Simulation summary

Crystal; Space group; Functional; Remark; Result; expt.
cubic perovskite PbSnO3; Pm-3m; PBE+rVV10L; -; lowest optical phonon frequency at Γ (imaginary shown as negative) -108.3 cm-1; -
Zn3TeO6; R3; a calculation of effective masses (r2SCAN on HSE06's structure, without spin-orbit coupling); -; "minimum eigenvalue of the hole effective-mass tensor 2.91 m₀; maximum eigenvalue of the hole effective-mass tensor 7.17 m₀; VB1–VB2 splitting at the VBM 0.10 eV; smallest vertical gap to the next band up among states near the conduction band edge 4.28 eV; smallest separation ΔE_min to the next band for near-edge hole states 0.00 eV"; -
half-Heusler LuPtSb; F-43m; PBEsol; -; "longitudinal acoustic velocity (polycrystalline average) 3.946 km/s; transverse elastic wave velocity in the polycrystal 2.128 km/s; θ_D from the mean sound velocity 250.8 K"; -
KAgAu2Se2; P2/c; HSE06; -; mean atomic volume 30.9 Å³ per atom; -
KHgBi; P3m1; r2SCAN+rVV10; -; "mass per unit volume 6.81 g/cm3; decomposition energy (negative if stable) 22 meV/atom; E_coh per atom 1.74 eV per atom; N(E_F) 0.06 per eV per atom"; -
Sr2EuGa6; P6/mmm; r2SCAN; -; "mass per unit volume 5.48 g/cm3; decomposition energy (negative if stable) 5 meV/atom; E_coh per atom 3.14 eV per atom; N(E_F) 0.53 per eV per atom"; -
NbC; P-6m2; PBE+SOC; -; mean atomic volume 11.8 Å³ per atom; NbC (Fm-3m): volume = 11.16 Å³/atom (diffraction)
Mn3O2(SO4)2; P-1; r2SCAN; -; formation energy from the elements -1.71 eV per atom; -
L-SbOF; Pnma; optB86b-vdW; -; mass per unit volume 5.07 g/cm3; -
LiMnTiBr6; C2; r2SCAN+U+rVV10; the magnetic order is undecided; magnetic moment per atom 0.67 μB per atom; -
KClF; I4/mmm; HSE06; without LO-TO splitting; highest Γ-point phonon frequency 496 cm-1; -
K3Bi2O2F5; P4/nmm; r2SCAN; -; "mass per unit volume 5.49 g/cm3; decomposition energy (negative if stable) 8 meV/atom; E_coh per atom 3.86 eV per atom"; -